DFT results

We ran r2SCAN meta-GGA on Y4As3Se in I4/mmm and found that its imaginary dielectric function ε2 (interband only) at 0.5 eV is 4.5, its imaginary dielectric function ε2 (interband only) at 0.75 eV is 1.2, its imaginary dielectric function ε2 (interband only) at 1 eV is 0.44, its imaginary dielectric function ε2 (interband only) at 1.25 eV is 0.29, its imaginary dielectric function ε2 (interband only) at 1.5 eV is 1.0 and its imaginary dielectric function ε2 (interband only) at 2 eV is 4.9.

When Li2InGaSe4 in I-42m is calculated with HSE06 hybrid DFT (remark: doubtful: it relaxed to a cell whose proportions differ from the given one's by over 8%), the theoretical minimum direct band gap is 2.266 eV and the hole conductivity effective mass (directional harmonic mean) is 0.658 m_e.

We ran r2SCAN+rVV10 on rhombohedral LaCuO2(11-20) on hexagonal CdS(10-10) and found that its interface separation energy is 0.735 J/m2, its shortest nearest-neighbour distance across the interface is 2.28 Å and its interfacial dipole is -1.85 eV.

When indium(I) chloride (InCl) in Cmcm is calculated with r2SCAN + spin-orbit coupling, the Sa (undoped, 600 K) is -8 μV K⁻¹, the Sa (undoped, 900 K) is -34 μV K⁻¹, the undoped b-axis Seebeck coefficient at 600 K is -880 μV K⁻¹, the undoped b-axis Seebeck coefficient at 900 K is -691 μV K⁻¹, the intrinsic c-axis thermopower at 600 K is 263 μV K⁻¹ and the intrinsic c-axis thermopower at 900 K is 156 μV K⁻¹.

We ran DFT (PBEsol) on the neutral yttrium vacancy in LaYBiTe in R3m (52-atom cell, from the pure elements) and found that its formation energy is 2.13 eV.

When Cu2Ga2SeSTe2 in C2 is calculated with HISS, the effective mass of electrons is 0.16 m_e.

We ran HSE06 + spin-orbit coupling on conduction-band electrons in BiSbF8 in P2_1/m and found that its absolute Seebeck coefficient S(T = 300 K) at doping level N = 1e+18 cm⁻³ is -486 μV K⁻¹, its absolute Seebeck coefficient S(T = 300 K) at doping level N = 1e+19 cm⁻³ is -291 μV K⁻¹, its absolute Seebeck coefficient S(T = 300 K) at doping level N = 1e+20 cm⁻³ is -120 μV K⁻¹ and its absolute Seebeck coefficient S(T = 300 K) at doping level N = 1e+21 cm⁻³ is -34 μV K⁻¹.

When 1T-hafnium diselenide in P-3m1 is calculated with r2SCAN+rVV10, the relative change in cell parameter a (%) for a relative volume change of 1% is 0.14 and the percent c-axis strain at 1% volumetric strain is 0.71.

We ran r2SCAN meta-GGA on CeOs2Si2 in I4/mmm and found that its elastic constant C11 is 275 GPa, its elastic constant C12 is 114 GPa, its elastic constant C13 is 98.3 GPa, its elastic constant C33 is 224 GPa, its elastic constant C44 is 92.3 GPa and its elastic constant C66 is 126 GPa.

When conduction-band electrons in ZnInGaTe4 in I-4 is calculated with r2SCAN + spin-orbit coupling, the absolute Seebeck coefficient S(T = 900 K) at doping level N = 1e+18 cm⁻³ is -632 μV K⁻¹, the absolute Seebeck coefficient S(T = 900 K) at doping level N = 1e+19 cm⁻³ is -436 μV K⁻¹, the absolute Seebeck coefficient S(T = 900 K) at doping level N = 1e+20 cm⁻³ is -248 μV K⁻¹ and the absolute Seebeck coefficient S(T = 900 K) at doping level N = 1e+21 cm⁻³ is -108 μV K⁻¹.

We ran r2SCAN meta-GGA on Tm2CdS4 thiospinel and found that its electron density-of-states effective mass is 0.26 m_e, its 300 K effective density of conduction-band states NC is 3.4e+18 cm⁻³, its E_CB2 − E_CB1 is 1.15 eV, its hole eff. mass is 1.0 m_e, its mdh* is 2.6 m_e and its hole effective density of states (Nv) at room temperature is 1.1e+20 cm⁻³.

When SrNi5B2 in Immm is calculated with r2SCAN meta-GGA, the imaginary dielectric function ε2 (interband only) at 0.5 eV is 40, the imaginary dielectric function ε2 (interband only) at 0.75 eV is 35, the imaginary dielectric function ε2 (interband only) at 1 eV is 35, the imaginary dielectric function ε2 (interband only) at 1.25 eV is 36, the imaginary dielectric function ε2 (interband only) at 1.5 eV is 34 and the imaginary dielectric function ε2 (interband only) at 2 eV is 22.

We ran r2SCAN meta-GGA on Mn5Fe3Si16 in Cm and found that its site magnetic moment (max.) is 1.50 μB and its FM stabilisation energy against the most favourable competing order is -45 meV per magnetic atom.

When BaCu6Ge2 in P4/mmm is calculated with r2SCAN meta-GGA, the real part of the dielectric function at 633 nm is -8.8 and the ε″(633 nm) is 14.

We ran r2SCAN+rVV10 on ZrHTeBr in R3m and found that its average partial charge on zirconium by Bader partitioning is 1.85 e, its average partial charge on hydrogen by Bader partitioning is -0.57 e, its average partial charge on tellurium by Bader partitioning is -0.67 e and its average partial charge on bromine by Bader partitioning is -0.62 e.

We ran r2SCAN meta-GGA on wurtzite copper hydride and found that its mean Cu on-site force constant is 73 N/m and its mean H on-site force constant is 72 N/m.

Experiment gives K2Zr7Cl18 (R-3) a volume of 24.97 Å³/atom (diffraction). We ran r2SCAN+rVV10 on K2Zr7Cl18 in P-1 and found that its average volume per atom is 24.5 Å3/atom.

When GaAsSe in Pbam is calculated with HSE06 hybrid DFT, the theoretical direct gap Eg^dir is 2.08 eV.

We ran r2SCAN meta-GGA on sodium iron arsenide (NaFeAs) in P4/nmm (at 300 K) and found that its 50% thermal conductivity accumulation frequency is 60 cm-1 and its 90% thermal conductivity accumulation frequency is 168 cm-1.

We ran r2SCAN with HSE06 band edges on O vacancy in Ca3WO6 in R-3 (site 18f at 0.03 0.19 0.4) (remark: further charges may be stable) and found that its zero-phonon line energy E_ZPL for capture of a hole by the defect with charge +1 is 3.36 eV, its mean phonon energy of the q → q + 1 hole-capture transition with q = +1 is 57 meV and its luminescence band maximum for radiative capture of a hole by the defect with charge +1 is 2.09 eV.

When GaTa4Se8 in F-43m is calculated with r2SCAN meta-GGA, the occupied Se 4p band center relative to the Fermi level is -4.09 eV.

When Ag2CaI4 in C2/m is calculated with vdW-DF, the theoretical band gap is 2.23 eV.

When CuSbOSe in Pmc2_1 is calculated with HSE06 hybrid DFT, the theoretical direct gap Eg^dir is 1.27 eV, the theoretical Eg^SOC is 1.24 eV and the theoretical direct band gap with SOC is 1.24 eV.

When KBi(IO3)3(OH) in P-1 is calculated with r2SCAN shifted to the HSE06 gap, the photon energy at which the direct absorption coefficient reaches 1 μm⁻¹ is 4.49 eV, the theoretical optical absorption onset relative to Eg is 0.05 eV, the photon energy at which the direct absorption coefficient reaches 10 μm⁻¹ is 4.62 eV, the α_direct at λ = 589 nm is 0.00 per μm and the limiting efficiency of a 0.5-micrometre-thick solar cell based on the direct absorption spectrum is 0.0 %.

When ScPd5Ga in P4/mmm is calculated with r2SCAN meta-GGA, the imaginary dielectric function ε2 (interband only) at 0.5 eV is 23, the imaginary dielectric function ε2 (interband only) at 0.75 eV is 33, the imaginary dielectric function ε2 (interband only) at 1 eV is 20, the imaginary dielectric function ε2 (interband only) at 1.25 eV is 11, the imaginary dielectric function ε2 (interband only) at 1.5 eV is 14 and the imaginary dielectric function ε2 (interband only) at 2 eV is 28.

We ran r2SCAN+rVV10 on InAlP2S8 in P222 and found that its main component Vzz of the EFG tensor at In is -9.60 ×10²¹ V/m², its EFG asymmetry parameter η at the In site is 0.21, its magnitude of the In quadrupole coupling constant is 179 MHz, its position of the highest-frequency peak in the indium NQR spectrum is 29.8 MHz, its main component Vzz of the EFG tensor at Al is -1.25 ×10²¹ V/m² and its EFG asymmetry parameter η at the Al site is 0.74.

When SrAg3Sb2 in C2/m is calculated with r2SCAN+rVV10, the imaginary dielectric function ε2 (interband only) at 0.5 eV is 19, the imaginary dielectric function ε2 (interband only) at 0.75 eV is 11, the imaginary dielectric function ε2 (interband only) at 1 eV is 8.3, the imaginary dielectric function ε2 (interband only) at 1.25 eV is 8.1, the imaginary dielectric function ε2 (interband only) at 1.5 eV is 11 and the imaginary dielectric function ε2 (interband only) at 2 eV is 15.

When the neutral bismuth vacancy (site 1 of 3) in Bi3SbSeTe5 in Cm (30-atom cell) is calculated with DFT-LDA (remark: doubtful), the total spin moment per cell is 0.000 μB and the largest local magnetic moment (spin contribution) is 0.000 μB.

We ran r2SCAN meta-GGA on SrGa2Al3 in C2/m and found that its R at λ = 450 nm is 66 %, its R at λ = 550 nm is 65 %, its R at λ = 633 nm is 65 % and its R at λ = 650 nm is 65 %.

We ran r2SCAN+rVV10 on C18H12CuN6S4 in P-1 and found that its hole effective mass along the a axis is 3.8 m_e and its effective mass of holes at 5° to the c-axis is 22 m_e.

When Ti2SiWC4 in P3m1 is calculated with v2-sregTM, the density of states within about 0.2 eV of the Fermi energy is 0.272 states/eV per atom.

When Ag2PbZrF8 in Pmmm is calculated with r2SCAN shifted to the HSE06 gap, the photon energy at which the direct absorption coefficient reaches 1 μm⁻¹ is 5.22 eV, the theoretical optical absorption onset relative to Eg is 0.36 eV, the photon energy at which the direct absorption coefficient reaches 10 μm⁻¹ is 5.58 eV, the α_direct at λ = 589 nm is 0.00 per μm and the limiting efficiency of a 0.5-micrometre-thick solar cell based on the direct absorption spectrum is 0.0 %.